compound, symmetry, method, calculated E_gap [eV], observed
LaCuZnP2, "P3m1, No. 156", HSE06, 0.49, -
RhGa2Al6, "P-62m, No. 189", HSE12s, 0.00, -
La4Se3SF4, Fmm2, vdW-DF2, 1.59, "LaFS0.25Se0.75 (alloy, P4/nmm): band gap 2.28 eV (diffuse reflectance)"
Mg5Ni3O8, "R-3m, No. 166", GW (G0W0 from r²SCAN), 5.32, -